Simulation summary

- Hf4AuAlC2 in P-6m2: r²SCAN hull distance 65 meV/atom, cohesive energy 6.73 eV/atom, electronic DOS g(EF) 0.59 per eV per atom, Sommerfeld parameter γ from the bare DOS at EF 11.20 mJ/(mol K²), mass density 12.14 g/cm³, E_form (SOC) -0.780 eV/atom
- PrCuGe2 in Cmcm: r²SCAN hull distance 0.0 meV/atom, electronic DOS g(EF) 0.22 per eV per atom, Sommerfeld parameter γ from the bare DOS at EF 2.08 mJ/(mol K²), mass density 7.42 g/cm³
- Bi2ScAlO6 in R3: GGA-PBEsol orientationally averaged electronic relative permittivity εr,∞ 6.271, direction-averaged CLTE at 300 K 6.282 ppm/K, Grüneisen constant γ at 300 K 0.832, CP(T = 300 K) 200.1 J/(mol K), entropy at 298.15 K 219.5 J/(mol K), n_avg (long-wavelength limit, mean over directions) 2.504
- CaMgTe2 in R-3m: r²SCAN entropy at 298.15 K 159.56 J/(mol K)
- TaPd in P4/nmm, +1.5% biaxial strain in the (001) plane: PBEsol+DMFT γel 2.318 mJ/(mol K²)
- Sc2Fe17C2 in C2/m: r²SCAN hull distance 90 meV/atom, cohesive energy 4.91 eV/atom, electronic DOS g(EF) 0.41 per eV per atom, Sommerfeld parameter γ from the bare DOS at EF 20.4 mJ/(mol K²), mass density 6.77 g/cm³
- WPt6Zn in P4/mmm: r²SCAN hull distance 0.0 meV/atom, cohesive energy 5.80 eV/atom, electronic DOS g(EF) 0.47 per eV per atom, Sommerfeld parameter γ from the bare DOS at EF 8.80 mJ/(mol K²), mass density 19.59 g/cm³, E_form (SOC) -0.334 eV/atom
- IrPTe in Pbca: r²SCAN molar heat capacity at constant volume at 50 K 14.7 J/(mol K), molar heat capacity at constant volume at 100 K 38.1 J/(mol K), molar heat capacity at constant volume at 200 K 59.7 J/(mol K), molar heat capacity at constant volume at 298 K 67.2 J/(mol K), molar heat capacity at constant volume at 600 K 72.6 J/(mol K), molar heat capacity at constant volume at 1000 K 74.1 J/(mol K)
- Al2SbO6 in P4_2/mnm: r²SCAN hull distance 108 meV/atom, cohesive energy 5.33 eV/atom, electronic DOS g(EF) 0.41 per eV per atom, Sommerfeld parameter γ from the bare DOS at EF 8.73 mJ/(mol K²), mass density 5.09 g/cm³, E_form (SOC) -2.351 eV/atom
- V5S2Se4Te4 in P3m1: PBEsol+DMFT γel 71.46 mJ/(mol K²)
- Ti5TaCo6 in Cmmm: r²SCAN hull distance 9 meV/atom, cohesive energy 5.34 eV/atom, electronic DOS g(EF) 0.67 per eV per atom, Sommerfeld parameter γ from the bare DOS at EF 19.1 mJ/(mol K²), mass density 7.92 g/cm³, E_form (SOC) -0.367 eV/atom
- IrIn2 in Fddd: PBEsol, harmonic, at constant volume constant-volume heat capacity at 298 K (PBEsol, harmonic approximation) 72.9 J/(mol K)
- Ti2Hf3CN4 in P-6m2: PBEsol+DMFT γel 11.49 mJ/(mol K²)
- BaSiO3 in C2/c: r²SCAN vibrational entropy S_vib at T = 50 K 9.5 J/(mol K), vibrational entropy S_vib at T = 100 K 31.5 J/(mol K), vibrational entropy S_vib at T = 200 K 71.5 J/(mol K), vibrational entropy S_vib at T = 298 K 103.5 J/(mol K), vibrational entropy S_vib at T = 600 K 174.0 J/(mol K), vibrational entropy S_vib at T = 1000 K 233.0 J/(mol K) [expt.: BaSiO3 (P212121): standard entropy = 109.6 J/(mol K) (298 K, tabulated standard value)]
- Ca2Ag in C2/m: r²SCAN hull distance 18 meV/atom, cohesive energy 2.56 eV/atom, electronic DOS g(EF) 0.71 per eV per atom, Sommerfeld parameter γ from the bare DOS at EF 5.04 mJ/(mol K²), mass density 3.25 g/cm³
- Y2Ni3Ge in P6_3/mmc: r²SCAN hull distance 61 meV/atom, cohesive energy 4.89 eV/atom, electronic DOS g(EF) 0.53 per eV per atom, Sommerfeld parameter γ from the bare DOS at EF 7.44 mJ/(mol K²), mass density 7.44 g/cm³
- KSn2Br6 in C2/m: r2SCAN+rVV10 hull distance 87 meV/atom, cohesive energy 2.87 eV/atom, electronic DOS g(EF) 0.13 per eV per atom, Sommerfeld parameter γ from the bare DOS at EF 2.79 mJ/(mol K²), mass density 3.91 g/cm³, E_form (SOC) -1.005 eV/atom
- Sr3Au2Sn2 in C2/m: r²SCAN hull distance 33 meV/atom, cohesive energy 3.46 eV/atom, electronic DOS g(EF) 0.38 per eV per atom, Sommerfeld parameter γ from the bare DOS at EF 6.37 mJ/(mol K²), mass density 6.88 g/cm³, E_form (SOC) -0.779 eV/atom
- Y2Pt in C2/m: r²SCAN hull distance 44 meV/atom, cohesive energy 5.59 eV/atom, electronic DOS g(EF) 0.66 per eV per atom, Sommerfeld parameter γ from the bare DOS at EF 4.62 mJ/(mol K²), mass density 7.85 g/cm³, E_form (SOC) -0.939 eV/atom
- Nb2Pt2Se5Te3 in P3m1: PBEsol+DMFT γel 20.21 mJ/(mol K²)
- Sr3MnAs3 in Pnma: r2SCAN+rVV10 vibrational entropy S_vib at T = 50 K 36.4 J/(mol K), vibrational entropy S_vib at T = 100 K 107.8 J/(mol K), vibrational entropy S_vib at T = 200 K 211.4 J/(mol K), vibrational entropy S_vib at T = 298 K 277.9 J/(mol K), vibrational entropy S_vib at T = 600 K 397.6 J/(mol K), vibrational entropy S_vib at T = 1000 K 486.5 J/(mol K)
- Mo52Ta26Ti22 glass (at.%): r²SCAN (remark: a learned potential made the glass; some cells are partly ordered) electronic DOS g(EF) 0.89 per eV per atom, bare Sommerfeld coefficient 2.5 ×10⁻⁴ k_B/K per atom
- Ni80Al14P6 glass (at.%): r²SCAN (remark: a learned potential made the glass; some cells are partly ordered) vibrational entropy at 300 K 3.46 k_B per atom, phonon zero-point energy 39.6 meV/atom
- Pd2Cu2Zn3 in C2/m: r²SCAN hull distance 42 meV/atom, cohesive energy 3.25 eV/atom, electronic DOS g(EF) 0.26 per eV per atom, Sommerfeld parameter γ from the bare DOS at EF 4.27 mJ/(mol K²), mass density 9.59 g/cm³